DFT (r2SCAN) gives monoclinic Sr5Mg6Hg4P10 (C2/m) a volume of 23.6 Å³/atom.
r2SCAN+rVV10 gives tetragonal CsAgZnTe2 (I-4m2) a volume of 31.2 Å³/atom.
r2SCAN+rVV10 gives scheelite-type SrCrO4 a volume of 13.6 Å³/atom. Experiment gives SrCrO4 (P21/c) a volume of 14.26 Å³/atom (diffraction).
DFT (r2SCAN) predicts that Zr2TiFe3Si3 (Ima2) (no spin) has a volume of 14.0 Å³/atom.
DFT (PBE) gives trigonal Sr2VH6 (P-3m1) a volume of 11.8 Å³/atom.
r2SCAN+rVV10 gives rhombohedral Na3ScBr6 (R-3) a volume of 28.5 Å³/atom. Experiment gives Na3ScBr6 (P-31c) a volume of 29.78 Å³/atom (diffraction).
DFT (PBE) gives CsScSe2 (R-3m) a volume of 29.7 Å³/atom.
DFT (r2SCAN) gives Ni6Be2H3 (P4/mmm) a volume of 7.5 Å³/atom.
r2SCAN+D4 gives C3H3S2I (P-1) a volume of 17.6 Å³/atom.
WC gives cubic perovskite RbMgF3 (Pm-3m) a volume of 13.5 Å³/atom.
DFT (PBEsol) predicts that tetragonal Sr3RhSi (P4/nmm) has a volume of 34.4 Å³/atom.
DFT (r2SCAN) predicts that cubic Li2AuGe (F-43m) has a volume of 14.7 Å³/atom. When it is measured, the volume is 14.68 Å³/atom (diffraction).
DFT (PBE) predicts that rhombohedral LiPdRhF6 (R3) has a volume of 13.1 Å³/atom.
DFT (r2SCAN) predicts that monoclinic LiBH4 (Cc) has a volume of 8.2 Å³/atom.
DFT (PBEsol) gives orthorhombic Ga4PSb3 (Pmm2) a volume of 26.3 Å³/atom.
r2SCAN+rVV10 gives orthorhombic MnNi6BeTe (Amm2) a volume of 12.6 Å³/atom.
MACE-MPA-0+D3(BJ) (machine-learned potential) gives antifluorite Na2S (under biaxial strain of -2% in the (001) plane) a volume of 21.9 Å³/atom. As measured, unstrained Na2S (Fm-3m) has a volume of 23.39 Å³/atom (diffraction).
DFT (r2SCAN) predicts that orthorhombic YGaC (Cmcm) has a volume of 16.0 Å³/atom.
vdW-DF-cx predicts that β-SnS has a volume of 23.3 Å³/atom. As measured, SnS (Pnma) has a volume of 24.19 Å³/atom (diffraction).
DFT (r2SCAN) gives zincblende ZnS (F-43m) a volume of 19.6 Å³/atom. Experiment gives ZnS (F-43m) a volume of 19.78 Å³/atom (diffraction).
DFT (PBE) gives rhombohedral RbMnF4 (R-3) a volume of 17.8 Å³/atom. Measurements on RbMnF4 (P21/c) find a volume of 15.33 Å³/atom (293 K, diffraction).
DFT (PBEsol) gives CuAu-type InGaP2 (under biaxial strain of +1.5% in the (001) plane) a volume of 22.9 Å³/atom.
SevenNet-l3i5 (machine-learned potential) predicts that tetragonal Ge3Si (P-4m2) has a volume of 22.8 Å³/atom.
DFT (PBE) gives B20 PtAl (P2_13) a volume of 14.8 Å³/atom.
r2SCAN+rVV10 gives orthorhombic Be(N3)Cl (Pnma) a volume of 15.0 Å³/atom.
DFT (r2SCAN) gives RhO2 (P42/mnm) a volume of 10.4 Å³/atom.
DFT-LDA gives tetragonal CdHgSe2 (P-4m2) a volume of 27.6 Å³/atom.
DFT (r2SCAN) predicts that GdCuPb (P63/mmc) has a volume of 23.0 Å³/atom.
DFT (r2SCAN) gives orthorhombic BaO2 (Pnma) a volume of 16.7 Å³/atom. As measured, BaO2 (I4/mmm) has a volume of 16.52 Å³/atom (diffraction).
DFT (PBE) gives tetragonal Ag2PrO4 (I4_1/a) a volume of 13.9 Å³/atom.
r2SCAN+rVV10 gives trigonal MnSbTe2I (P3m1) a volume of 31.8 Å³/atom.
DFT (r2SCAN) gives hexagonal TiAgAl2 (P-6m2) a volume of 16.3 Å³/atom.